Within r2SCAN+rVV10, Fm-3m CsF(100) on I4/mmm BaO2(001) is found to have a work of separation of 0.321 J/m², a shortest distance across of 2.65 Å and an interface dipole of -0.649 eV. An In atom occupying a Zn lattice site (In(Zn)) in orthorhombic ZnSe₂O₅ in Pbcn, #60 (in equilibrium with the phases into which the crystal would decompose) was studied in r2SCAN with HSE06 band edges (remark: further charges may be stable), where its formation energy with Fermi level in mid gap equals 0.75 eV. A neutral Co vacancy (V(Co)) in rhombohedral CoNi₄ in R-3m, #166 (35-atom cell, Co-rich) was studied in r2SCAN (remark: doubtful: it includes the strain energy of another functional's geometry), where its defect formation energy equals 1.59 eV. Within r2SCAN, Sc3Ti5N8 in R-3m (+2% uniaxial strain along [1-100], other dimensions held) is found to have a density of states within about 0.4 eV of the Fermi level of 0.363 states/eV per atom, an energy relative to the unstrained cell of 5.902 meV/atom and a uniaxial stress, positive in tension of 9.574 GPa. monoclinic La₄RhGe in C2/c, #15 was studied in r2SCAN, where its states at the Fermi level per eV per atom of its element (La 5d) equals 0.74, its states at the Fermi level per eV per atom of its element (La 4f) equals 0.081, its states at the Fermi level per eV per atom of its element (Rh 4d) equals 0.21, its states at the Fermi level per eV per atom of its element (Ge 4s) equals 0.028 and its states at the Fermi level per eV per atom of its element (Ge 4p) equals 0.25. Within r2SCAN+U, orthorhombic CdNiF₄ in Cmmm, #65 is found to have a nearest neighbours (Ni–F) of 1.98 Å and a nearest neighbours (Cd–F) of 2.21 Å. Within r2SCAN+rVV10, rhombohedral Co₂Si₃Se₃ in R-3, #148 is found to have a density of 5.52 g/cm³, an energy above competing phases of 128 meV/atom and a cohesive energy of 4.43 eV/atom. In experiments on ScCo2Sn (Fm-3m), the ordered moment is 0.55 μB (for Co, magnetization at 5 K). L21 ScCo₂Sn was studied in HSE03, where its density of states within about 0.2 eV of the Fermi level equals 0.558 states/eV per atom, its spin polarisation near the Fermi level equals -58.44 % and its largest spin moment on one atom equals 1.787 μB. the (210) cubic TlBH₄ surface in F-43m, #216 was studied in r2SCAN, where its surface energy equals 0.09 J/m2. Y2PS in R-3m was studied in r2SCAN, where its permittivity at 633 nm (ε1) equals 1.1 and its permittivity at 633 nm (ε2) equals 0.77. non-crystalline SiBAlBaOxNy (Si:B:Al:Ba = 68:17:9:6, O:N = 79:21) was studied in r2SCAN+rVV10 (remark: a learned potential made the glass), where its longitudinal speed of sound equals 5.96 km/s and its transverse speed of sound equals 3.44 km/s. tetragonal Ti₄Rh₅Al in P4/mmm, #123 was studied in r2SCAN, where its electrons per atom (filled shells, Ti 3d) equals 2.7, its band centre from the Fermi level (filled shells, Ti 3d) equals -2.65 eV, its electrons per atom (filled shells, Rh 4d) equals 8.3, its band centre from the Fermi level (filled shells, Rh 4d) equals -3.46 eV, its electrons per atom (filled shells, Al 3p) equals 2.2 and its band centre from the Fermi level (filled shells, Al 3p) equals -4.32 eV. SrAg2Se2 in P-3m1 was studied in r2SCAN+rVV10, where its field gradient Vzz (Ag) equals -0.39 ×10²¹ V/m², its field gradient's asymmetry (Ag) equals 0.00, its field gradient Vzz (Sr) equals 0.50 ×10²¹ V/m², its field gradient's asymmetry (Sr) equals 0.00, its quadrupole coupling size (Sr) equals 3.72 MHz and its highest NQR line (Sr) equals 0.620 MHz. Within r2SCAN, huntite-type TbAl₃(BO₃)₄ is found to have a highest polar longitudinal frequency of 1469 cm-1. Sr3ZnO4 in Cmmm was studied in r2SCAN, where its mean electron mass equals 0.35 m_e. Within PET-OMat-S (machine-learned potential), monoclinic Cu₃Co₄Ag in Cm, #8 is found to have a bulk modulus of 151 GPa. Within r2SCAN with HSE06 band edges, a N atom occupying an O lattice site (N(O)) in triclinic ordered Hf₀.₇₅Ti₀.₂₅O₂ in P-1, #2 (site 2i at 0.04 0.03 0.62) (remark: further charges may be stable) is found to have a zero phonon line (electron capture at charge 0) of 3.17 eV, a relaxation energy (electron capture at charge 0) of 1.20 eV, a mean phonon energy (electron capture at charge 0) of 59 meV, a lower bound on the Huang Rhys factor (electron capture at charge 0) of 20.2 and an emission peak if radiative (electron capture at charge 0) of 1.97 eV. In the lab, W (Im-3m) shows a volume of 15.85 Å³/atom (diffraction). fcc W was studied in vdW-DF3-opt1, where its volume equals 16.1 Å³/atom. Within r2SCAN+rVV10, 2L-VPS₃ is found to have a normal stiffness of 54.5 GPa/nm, a shear stiffness of 13.8 GPa/nm and a gap between the layers' outermost nuclei of 3.273 Å. Within r2SCANh, Mg16Sn8Ge8P31N in P1 is found to have an energy of formation of -0.40 eV/atom. Within r2SCAN+rVV10, Cs5Tl2Br12 in P-1 is found to have a mean Bader charge (Cs) of 0.85 e, a mean Bader charge (Tl) of 1.06 e and a mean Bader charge (Br) of -0.53 e. tetragonal Mg₂InBi₂ in P4/mbm, #127 was studied in r2SCAN+rVV10, where its states at Fermi level with spin-orbit coupling equals 0.38 per eV per atom. In experiments on YAlO3 (Pnma), the longitudinal speed of sound is 8.127 km/s (isotropic value from measured K). In experiments on YAlO3 (perovskite structure, Pnma), the transverse speed of sound is 4.57 km/s (polycrystal). orthorhombic YAlO₃ in Pmc2₁, #26 was studied in PET-OMat-S (machine-learned potential), where its shear modulus (Hill average) equals 81.75 GPa, its Young's modulus (Hill average) equals 207.0 GPa, its Poisson's ratio (Hill average) equals 0.266, its longitudinal speed of sound in a polycrystal equals 7.284 km/s, its transverse speed of sound in a polycrystal equals 4.114 km/s and its elastic Debye temperature equals 607.6 K. Within r2SCAN + SOC, p-type transport in rhombohedral ordered Sr₀.₅Ca₀.₅S in R-3m, #166 is found to have a Seebeck coefficient at 300 K (doping 1e+18 per cm³) of 532 μV/K, a Seebeck coefficient at 300 K (doping 1e+19 per cm³) of 337 μV/K, a Seebeck coefficient at 300 K (doping 1e+20 per cm³) of 164 μV/K and a Seebeck coefficient at 300 K (doping 1e+21 per cm³) of 62 μV/K.